Calculated properties

[HSE] reidite (zirconium orthosilicate) (I41/a), Zr-site Au, Au doping level: 12.5%: unit-cell edge length a = 4.718 Å, unit-cell edge length c = 10.64 Å, ⟨dNN⟩ (dopant site, 8-fold coordination) = 2.287 Å, volume change per atom = 0.979 %
[r2SCAN+D3(BJ)] Sn2S2SeTe (P3m1), uniaxial strain ε = -1% along [1-100]: unit-cell edge length a = 3.777 Å, unit-cell edge length c = 12.47 Å, ρ_calc = 5.440 g/cm3, mean nearest-neighbour distance = 2.663 Å, distance from tin to the closest atom in its first coordination shell = 2.597 Å, largest Sn–ligand distance in the first coordination shell = 2.895 Å
[r²SCAN] B20 RuGe (P213): unit-cell edge length a = 4.854 Å, ρ_calc = 10.09 g/cm3, mean nearest-neighbour distance = 2.447 Å [measured: a = 4.846 Å (FeSi type, x-ray diffraction)]
[r2SCAN+D3(BJ)] C4H3Cl2NS (P21/c), at 6 GPa: unit-cell edge length a = 3.685 Å, cell parameter along the b axis = 15.64 Å, unit-cell edge length c = 8.593 Å, ρ_calc = 2.254 g/cm3, mean nearest-neighbour distance = 1.323 Å, distance from nitrogen to the closest atom in its first coordination shell = 1.295 Å [measured: C4H3Cl2NS (P21/c): a = 4.243, b = 17.151, c = 9.164 Å (single crystal, 293 K, single-crystal X-ray diffraction, on the paper's own axes)]
[r²SCAN] AgPtAu6 (I4/mmm), (110) biaxial strain, ε = +2.25%: unit-cell edge length a = 4.138 Å, unit-cell edge length c = 16.32 Å, ρ_calc = 17.67 g/cm3, mean nearest-neighbour distance = 2.847 Å, distance from silver to the closest atom in its first coordination shell = 2.847 Å, largest Ag–ligand distance in the first coordination shell = 3.004 Å
[HSE] BaHo2ZnO5 (Pnma): unit-cell edge length a = 12.265 Å, cell parameter along the b axis = 5.675 Å, unit-cell edge length c = 7.042 Å [measured: a = 7.071, b = 12.342, c = 5.712 Å (orthorhombic green phase (BaY2CuO5 type), (Pbnm setting, x-ray powder Rietveld refinement, on the paper's own axes)]
[r²SCAN] BaAgNiAl5 (C2/m), -0.75% uniaxial strain along [010]: unit-cell edge length a = 8.381 Å, cell parameter along the b axis = 10.14 Å, unit-cell edge length c = 8.354 Å, ρ_calc = 4.707 g/cm3, mean nearest-neighbour distance = 2.557 Å, distance from nickel to the closest atom in its first coordination shell = 2.300 Å
[r²SCAN] tetragonal SrCuO2, uniaxial strain ε = -0.75% along [001]: unit-cell edge length a = 3.910 Å, unit-cell edge length c = 3.423 Å, ρ_calc = 5.813 g/cm3, mean nearest-neighbour distance = 2.116 Å, distance from oxygen to the closest atom in its first coordination shell = 1.955 Å, largest O–ligand distance in the first coordination shell = 1.955 Å [measured: SrCuO2 (P4/mmm): a = 3.925 Å (synthesised at high pressure and temperature); unstrained SrCuO2 (Cmcm): density = 5.32 g/cm³ (single crystal, X-ray density)]